According to GGA-PBEsol, aluminum orthophosphate [Cmmm] has an average volume per atom of 8.1 Å³ per atom. Measurements on AlPO4 (P3121) find a volume of 12.86 Å³/atom (diffraction). According to r2SCAN+rVV10, C14H20CoSi2 [P21] has an average volume per atom of 9.4 Å³ per atom. According to r²SCAN, Ca2Zr7O16 [C2/m] has an average volume per atom of 12.8 Å³ per atom. At the r²SCAN level, Dy2OsGa3 [P63/mmc] shows an average volume per atom of 18.3 Å³ per atom. At the B3LYP level, tolbachite (CuCl2) [C2/m] (remark: it relaxed far from the starting structure) shows an average volume per atom of 45.6 Å³ per atom. As measured, it has a volume of 21.92 Å³/atom (diffraction). According to r²SCAN, Sc6MgAg5 [Immm] has an average volume per atom of 20.3 Å³ per atom. At the PBEsol+U level, Ba2FePbO6 [Fm-3m] (at 3 GPa) (remark: not the ground state) shows an average volume per atom of 13.5 Å³ per atom. At the r2SCAN+rVV10 level, K2GdP2S7 [C2] shows an average volume per atom of 25.9 Å³ per atom. According to PET-OMAD-S (machine-learned potential), HgInPSe [R3m] has an average volume per atom of 26.9 Å³ per atom. According to r²SCAN, Ca2Ni16Zn [R3m] has an average volume per atom of 12.4 Å³ per atom. According to GGA-PBEsol, Fr3Cs3H2Cl4 [C2/m] has an average volume per atom of 38.9 Å³ per atom. According to r2SCAN+U, CaCo(AsO4)(OH) [P212121] has an average volume per atom of 11.1 Å³ per atom. In the lab, it shows a volume of 11.07 Å³/atom (273 K, diffraction). At the r²SCAN level, Cu4Au3Ga4 [P1] shows an average volume per atom of 15.0 Å³ per atom. According to r²SCAN, TiMn2Co6Si3 [Immm] has an average volume per atom of 11.2 Å³ per atom. According to PET-OMat-S (machine-learned potential), In4P2NSb [Pmm2] has an average volume per atom of 25.3 Å³ per atom. According to HSE, YZrF6 [Fm-3m] (+1.5% uniaxial strain along [110]) has an average volume per atom of 19.6 Å³ per atom. According to r2SCAN+rVV10, Sc2FeRuIn2 [Amm2] (+1.2% uniaxial strain along [100]) has an average volume per atom of 17.6 Å³ per atom. At the SevenNet-0 (machine-learned potential) level, Ba2CaRuSe6 [I4/m] (-2.4% biaxial strain in the (001) plane) shows an average volume per atom of 27.4 Å³ per atom. According to GGA-PBEsol, Hf3Zr2TiGe3 [Amm2] has an average volume per atom of 18.7 Å³ per atom. According to PET-MAD (a learned potential that was trained on r2SCAN), at its own relaxed structure and not DFT's, dolomite (calcium magnesium carbonate) has an average volume per atom of 10.7 Å³ per atom. Experimentally, CaMg(CO3)2 (R-3) has a volume of 10.67 Å³/atom (297 K, diffraction). At the r²SCAN level, CsRb2Bi2Ta3O12 [R-3m] shows an average volume per atom of 19.7 Å³ per atom. According to GGA-PBEsol, Au2AgGa [I-4] has an average volume per atom of 17.0 Å³ per atom. According to r²SCAN, CePd3In2 [Pnma] has an average volume per atom of 19.8 Å³ per atom. Measurements on it find a volume of 19.53 Å³/atom (diffraction). At the r²SCAN level, double perovskite Ba2YbOsO6 shows an average volume per atom of 14.4 Å³ per atom. At the r²SCAN level, NiInHfSe3 [Cmcm] shows an average volume per atom of 22.6 Å³ per atom. According to HSE, Sr2Ag3 [Immm] (remark: doubtful: it relaxed to a cell whose proportions differ from the given one's by over 8%) has an average volume per atom of 28.5 Å³ per atom. According to MACE-MPA-0 (machine-learned potential), Cd4BiTeSBr [I-4m2] has an average volume per atom of 27.1 Å³ per atom. According to GGA-PBEsol, Ti2MoAl8Ni [P3m1] has an average volume per atom of 14.9 Å³ per atom. At the LDA level, CaZnBiH [P3m1] shows an average volume per atom of 19.3 Å³ per atom. According to GGA-PBEsol, BaMgPd2Ag2 [P-3m1] has an average volume per atom of 22.1 Å³ per atom. At the r²SCAN level, CrAs3 [Im-3] shows an average volume per atom of 20.3 Å³ per atom. According to r2SCAN+rVV10, Sr2YScSe4 [P2/m] has an average volume per atom of 25.5 Å³ per atom.